DFT results

| compound | space group | case | functional | remark | result | measured |
|---|---|---|---|---|---|---|
| Cs2MnF5 | No. 123 | - | r2SCAN meta-GGA | - | crystal density 3.98 g/cc; formation energy with respect to competing phases -29 meV per atom; cohesive energy (E_coh) 4.16 eV per atom | - |
| VW2CAs | No. 63 | - | r2SCAN meta-GGA | - | crystal density 12.76 g/cc; cohesive energy (E_coh) 6.32 eV per atom; total density of states (TDOS) at E_F 0.587 per eV per atom | - |
| PtSbTe | P213 | - | r2SCAN meta-GGA | - | modulus of rigidity 43 GPa; Young's modulus E 113 GPa | - |
| antifluorite rubidium sulfide | - | at 8 GPa | PBEsol on HSE06 bands with spin–orbit coupling | - | one-third of the trace of the electron mobility tensor at room temperature 109.7 cm2/V·s | - |
| ordered Ga1.5Al0.5BN3 | No. 8 | - | MACE-MPA-0 (machine-learned potential) | without LO-TO splitting | top zone-centre optical mode 910 cm⁻¹ | - |
| SnZnSe2 | No. 115 | - | DFT-LDA | - | computed E_gap 0.00 eV | - |
| VSi3 | No. 139 | - | DFT-LDA | - | near-Fermi-level density of states (DOS, window half-width ≈ 0.2 eV) 0.758 states/eV per atom | - |
| ReTcP | No. 62 | - | r2SCAN meta-GGA | - | formation energy from the elements -0.41 eV per atom | - |
| BaMnSbF | No. 129 | - | r²SCAN+U | - | crystal density 5.49 g/cc | - |
| Cs4Cu2Fe4O9 | No. 5 | - | r2SCAN meta-GGA | - | crystal density 4.71 g/cc; formation energy with respect to competing phases 38 meV per atom; cohesive energy (E_coh) 4.41 eV per atom | - |
| ZrB6 | No. 221 | spin-unpolarized | r2SCAN meta-GGA | - | modulus of rigidity 54 GPa; Young's modulus E 149 GPa | - |
| GeBrI | - | sheet, bilayer, 180° twist, I on top of Ge | DFT-LDA | doubtful | IP 6.69 eV | - |
| Lu (lutetium) | No. 194 | at 1.5 GPa | PET-OMAD-S (machine-learned potential) | - | single-crystal elastic constant C44 22.80 GPa; ν_VRH 0.274; speed of sound (longitudinal, polycrystalline) 2.862 km s⁻¹; transverse elastic wave velocity in the polycrystal 1.598 km s⁻¹; θ_D^el 178.2 K | Lu (P63/mmc) at ambient pressure: Poisson's ratio = 0.261 (polycrystal, 295 K), longitudinal speed of sound = 2.765 km/s (293 K), transverse speed of sound = 1.574 km/s (293 K), Debye temperature = 184 K (from ultrasonic elastic constants); Lu (hcp, P63/mmc) at ambient pressure: C44 = 27.74 GPa (single crystal, 147.4 K) |
| TmNi4Au | No. 216 | - | r2SCAN meta-GGA | - | average volume per atom 13.5 Å3/atom | - |
| Li2AgBr2Cl | No. 164 | - | PBEsol, at 300 K with vibrations | - | atomic volume at room temperature with phonon contributions (PBEsol) 20.84 Å3/atom | - |
| V5F12 | No. 2 | - | r²SCAN+rVV10 | - | formation energy with respect to competing phases 17 meV per atom; total density of states (TDOS) at E_F 0.47 per eV per atom | - |
| KSm(CO3)2 | No. 148 | - | r2SCAN meta-GGA | - | crystal density 3.51 g/cc; formation energy with respect to competing phases 41 meV per atom | - |
| Ce3Al4Si6 | No. 164 | - | r2SCAN meta-GGA | - | crystal density 4.24 g/cc; formation energy with respect to competing phases -2 meV per atom; cohesive energy (E_coh) 4.67 eV per atom; total density of states (TDOS) at E_F 0.43 per eV per atom | - |
| KAlF4 (potassium tetrafluoroaluminate) | No. 127 | neutral missing Al atom (V_Al), 24-atom host supercell | DFT (PBEsol) | - | net magnetic moment of the simulation cell (spin only) 3 μ_B; maximum spin magnetic moment on a single atom 0.618 μ_B | - |
| LiGaO2 (lithium gallate) | No. 122 | - | r²SCANh | - | computed smallest valence-to-conduction band separation at the same k-point 4.88 eV; crystal density 4.24 g/cc; formation energy with respect to competing phases 18 meV per atom | LiGaO2 (Pna21): band gap = 5.6 eV (powder, optical band gap); LiGaO2 (phase not stated): density = 4187 kg/m³ (single crystal, orthorhombic 2mm) |
| GaBNAs | No. 187 | - | PET-OMAD-S+D3(BJ) (machine-learned potential) | - | compression modulus 81 GPa | - |
| HoAgSe2 | No. 113 | - | HSE06 hybrid DFT | 4f levels left out | computed E_gap 1.83 eV | - |
| alpha-lithium boron nitride | - | - | DD-r²SCANH | - | computed E_gap 5.88 eV | - |
| AlSb (aluminum antimonide) | - | - | PBE+D3 | - | computed E_gap 1.25 eV | band gap = 1.62 eV (cubic, 298 K) |